Calculated properties

Task: estimate the HSE06 result for BaSrCeCrO6 (space group P1).
Answer: theoretical energy band gap 2.37 eV

Task: estimate the r2SCAN+U and PBEsol+U result for FeCr2S4 (space group C2/m).
Answer: high-frequency relative permittivity 11.4, ε0 − ε∞ 4.70, RI 3.38, Δn 0.296, reflectance R (hν < Eg) 0.295 and electronic polarisability 22.7 Å³ per formula unit
Experiment gives FeCr2S4 (cubic spinel, Fd-3m) an electronic permittivity of 11.5 (single crystal, fit to infrared reflectivity).

Q: What does r2SCAN give for half-Heusler ScAuSn (space group F-43m)?
A: The root-mean-square displacement of Sc along one axis at 298 K is 0.079 Å, the root-mean-square displacement of Au along one axis at 298 K is 0.078 Å and the root-mean-square displacement of Sn along one axis at 298 K is 0.076 Å.

Q: What does r2SCAN+rVV10 give for BeBrCl (space group Ima2)?
A: The electron band mass is 0.61 mₑ.